DFT results

We ran r2SCAN on rhombohedral La2CTe [R-3m] and found that its net magnetic moment is 0.00 μB per atom.
We ran rSCAN on monoclinic ScIn3Al2N6 [Cm] (remark: doubtful: it includes the strain energy of another functional's geometry) and found that its formation energy is -0.83 eV per atom.
We ran PBEsol on AlB2-type ScB2 and found that its resistivity times mean free path, ρλ (in the basal plane) is 9.091 10⁻¹⁶ Ω m² and its resistivity times mean free path, ρλ (along c) is 10.90 10⁻¹⁶ Ω m².
When trigonal ordered Ga0.5Al0.5N [P3m1] is calculated with PBE, the hole mass (harmonic mean over directions) is 0.675 m_e.
When HfRh3 [Pm-3m] is calculated with PET-OMAD-S (machine-learned potential) (remark: without LO-TO splitting), the highest zone-center phonon frequency is 209 cm⁻¹.
We ran r2SCAN on tetragonal YAu2Al2 [I4/mmm] and found that its net magnetic moment is 0.00 μB per atom.
When GaAs grown in a hydrogen ambient (10^−1 bar, 900 °C, anion share 0.7) with Be at a doping level of 10^19.7 cm⁻³ and given a post-growth anneal at 400 °C is calculated with VASP (PBEsol), the log10 of the holes per cm³ is 19.70 and the supersaturation is -0.720 eV.
When tetragonal ordered Ge0.75Sn0.25 [P-4m2] is calculated with r2SCAN, the density of states within about 0.2 eV of the Fermi level is 0.030 states/eV per atom.
When tetragonal Tl2InGaSe4 [I-42m] (+1.5% [001] uniaxial strain) is calculated with SevenNet-0 (machine-learned potential), the volume is 29.0 Å³ per atom.
We ran HSE06 on rhombohedral TmAl3(BO3)4 [R32] (remark: 4f levels left out) and found that its calculated band gap is 7.63 eV.
When orthorhombic Ho2Yb7O10 [Cmcm] is calculated with r2SCAN, the volume is 13.7 Å³ per atom.
When WTa3 [P4/mmm] is calculated with PW91, the density of states within about 0.2 eV of the Fermi level is 1.098 states/eV per atom and the mean Fermi velocity is 5.481 10⁵ m/s.
We ran PBEsol on triclinic Cd(IO3)2 [P1] and found that its largest longitudinal piezoelectric stress coefficient is 1.41 C/m², its largest longitudinal piezoelectric strain coefficient is 65.9 pC/N, its largest longitudinal piezoelectric voltage coefficient is 514.4 mV m/N, its largest piezoelectric shear coefficient is 53.9 pC/N, its hydrostatic piezoelectric coefficient is 55.6 pC/N and its largest coupling of a longitudinal thickness vibration is 45.8 %.
We ran r²SCAN+U+rVV10 fit to orders, mean field on GaCrO3 [R3c] (transition: Curie) and found that its mean-field Curie temperature by the fit to orders is 81 K.
We ran r2SCAN on monoclinic LiAl7Si2N10 [P21] and found that its formation energy is -1.52 eV per atom.
We ran PBEsol+DMFT at 600 K with a fixed double counting, paramagnetic on orthorhombic YCu5O8Cl [Immm] (double counting: fixed, kelvin: 600) and found that its paramagnet's gap by DMFT is 0.0 eV, its paramagnet's largest lasting local moment along one axis by DMFT is 0.6 μB and its largest instantaneous local moment along one axis by DMFT is 0.89 μB.
We ran HSE06@PBE on orthorhombic Si2N2O [Cmc21] (P = 8 GPa) and found that its calculated band gap is 7.00 eV.
We ran MACE-MPA-0+D3(BJ) (machine-learned potential) on a 2D form of monoclinic ordered Cd0.5Zn0.5Cl2 [C2/m] (2-layer) and found that its cleavage energy is 0.23 J/m².
We ran DD-r²SCANH on rhombohedral NaBe4P3 [R-3m] and found that its calculated band gap is 1.62 eV.
When ScInN2 [P4/mmm] (1 + 1 superlattice) is calculated with PBE (remark: doubtful), the hole mass (harmonic mean over directions) is 0.526 m_e.
We ran HSE06 on orthorhombic NaAuO2 [Pmmm] and found that its calculated least direct gap is 3.09 eV.
When monoclinic Na6Ru3O10 [C2] is calculated with r2SCAN (remark: the magnetic order is undecided), the net magnetic moment is 0.00 μB per atom.
When tetragonal In7GeIrO8 [I4mm] (temperature: 300) is calculated with Boltzmann equation in PET-MAD, on a structure that the potential relaxed and DFT didn't, the mean lattice thermal conductivity at 300 K by the Boltzmann equation in a learned potential is 5.68 W/(m K), the lattice thermal conductivity in its best direction at 300 K by the Boltzmann equation in a learned potential is 6.29 W/(m K), the lattice thermal conductivity in its worst direction at 300 K by the Boltzmann equation in a learned potential is 5.37 W/(m K), the ratio of the best direction's lattice thermal conductivity to the worst's at 300 K by the Boltzmann equation in a learned potential is 1.17, the mean lattice thermal conductivity with one isotope of each element at 300 K by the Boltzmann equation in a learned potential is 5.68 W/(m K) and the mean width of the phonons, as a share of their frequency, at 300 K by the Boltzmann equation in a learned potential is 2.9 %.
We ran PBEsol+DMFT at 1200 K with a fixed double counting on cubic Fe7Pt [Im-3m] (double counting: fixed, kelvin: 1200) and found that its magnetic ions' share of the states at the poorer edge of the gap by DMFT, taken as 0 if there is no gap or a wide band sets it is 0.0 %.
We ran GW (G0W0@PBE) on trigonal TiSnS4 [P-3m1] and found that its calculated smallest direct gap is 1.585 eV.
We ran PBEsol on hexagonal ReB2 (-1% [0001] uniaxial strain) and found that its lattice constant a is 2.896 Å, its lattice constant c is 7.375 Å, its density is 12.89 g/cm³, its mean distance to the nearest neighbour is 1.946 Å, its shortest distance from B to its first shell of neighbours is 1.819 Å and its longest distance from B to its first shell of neighbours is 1.819 Å. Experimentally, unstrained ReB2 (hexagonal ReB2, P63/mmc) has a = 2.899 Å (synchrotron powder XRD). Experimentally, unstrained ReB2 (hexagonal, P63/mmc) has a density of 12.68 g/cm³ (theoretical density).
We ran PBEsol on trigonal AlTiCN [P3m1] and found that its formation energy is -0.81 eV per atom.
We ran r²SCAN+U on orthorhombic FeAlBO4 [Pnma] and found that its formation energy is -2.62 eV per atom.
We ran QSGW on monoclinic SrBiO2Cl [P21/m] and found that its calculated band gap is 6.52 eV. In experiments on SrBiO2Cl (Cmcm), the band gap is 3.5 eV (powder).
We ran PBE on tetragonal Cu2AlGaS4 [I-4] and found that its lattice constant a is 5.353 Å, its lattice constant c is 10.59 Å, its density is 3.852 g/cm³, its mean distance to the nearest neighbour is 2.298 Å, its shortest distance from Ga to its first shell of neighbours is 2.320 Å and its longest distance from Ga to its first shell of neighbours is 2.320 Å.
When rhombohedral CdTi(BO3)2 [R-3] is calculated with r2SCAN, the calculated least direct gap is 3.28 eV.
When half-Heusler YAuSn is calculated with HSE06 with spin-orbit coupling, the band gap with spin-orbit coupling in HSE06 is 0.00 eV.